{"formula": "Ca4AsSeSCl", "sg": "I-4m2", "case": "+1% uniaxial strain along [100]", "xc": "DFT-HSE06", "calculated band gap [eV]": 2.26}
{"formula": "V₂NiO₆", "sg": "C2/m, No. 12", "xc": "DFT-HSE06", "calculated band gap [eV]": 3.67}
{"formula": "BiYO₃", "sg": "R3c, No. 161", "xc": "DFT-HSE06", "calculated band gap [eV]": 4.30, "experiment": "BiYO3 (defective fluorite-type cubic, Fm-3m): smallest direct gap 3.6 eV (film, spectroscopic ellipsometry and optical transmission)"}
{"formula": "Tl3U3HfS8", "sg": "R-3m", "xc": "r2SCAN+rVV10", "calculated band gap [eV]": 0.00}
{"formula": "Y₂BaTe₄", "sg": "Pnma, No. 62", "xc": "DFT-HSE06", "calculated band gap [eV]": 1.41}
{"formula": "SnNi₂Nb", "case": "(110)-oriented film, ~11 Å thick, outermost Sn replaced by Pb", "xc": "DFT-HSE06", "calculated band gap [eV]": 0.00}
{"formula": "PtBa₂Se", "sg": "R3̄m, No. 166", "xc": "DFT-HSE06", "calculated band gap [eV]": 2.07}
{"formula": "Mn6SbO12", "sg": "R-3", "xc": "DFT-HSE06", "calculated band gap [eV]": 0.00}
{"formula": "CdMgSeS", "sg": "Cc, No. 9", "xc": "TASK", "calculated band gap [eV]": 3.56}
{"formula": "PtPdNa₄H₄", "sg": "Cmmm, No. 65", "xc": "DFT-HSE06", "calculated band gap [eV]": 0.00}
{"formula": "NbW2Mo3", "sg": "Cmmm", "case": "(010) surface, 4.7 Å film", "xc": "HISS", "calculated band gap [eV]": 0.00}
{"formula": "SbAsP₂", "sg": "Cm, No. 8", "xc": "DFT-HSE06", "calculated band gap [eV]": 0.41}
{"formula": "PbLi₂Na₂O₄", "sg": "C2/m, No. 12", "xc": "DFT-r2SCAN", "calculated band gap [eV]": 1.92}
{"formula": "C₈H₈HoNO₉", "sg": "P1̄, No. 2", "xc": "DFT-HSE06", "remark": "4f levels left out", "calculated band gap [eV]": 3.83}
{"formula": "CuCaNaF₆", "sg": "P3̄1c, No. 163", "xc": "DFT-HSE06", "calculated band gap [eV]": 4.18}
{"formula": "La15CuO24", "sg": "I4/m", "xc": "HSEsol", "calculated band gap [eV]": 2.65}
{"formula": "SnGe₃Pb₆", "sg": "I4̄m2, No. 119", "xc": "DFT-HSE06", "calculated band gap [eV]": 0.00}
{"formula": "W₄AlLiSi₇N₁₆", "sg": "R3̄m, No. 166", "xc": "DFT-HSE06", "calculated band gap [eV]": 2.80}
{"formula": "TaGe", "sg": "P6̄m2, No. 187", "xc": "vdW-DF3-opt2", "calculated band gap [eV]": 0.00}
{"formula": "Ag5BiTe6", "sg": "C2/m", "xc": "r2SCAN+rVV10", "calculated band gap [eV]": 0.00}
{"formula": "MgCa₄Se₅", "sg": "I4/m, No. 87", "xc": "HSE06 with spin-orbit coupling", "calculated band gap [eV]": 2.96}
{"formula": "SnBeAg₂Te₄", "sg": "I4̄, No. 82", "xc": "DFT-HSE06", "calculated band gap [eV]": 1.10}
{"formula": "Be4PoTe3", "sg": "I-42m", "xc": "HSE06+D3", "calculated band gap [eV]": 2.18}
{"formula": "LiMg2GaS4", "sg": "I-42m", "xc": "DFT-HSE06", "calculated band gap [eV]": 4.41}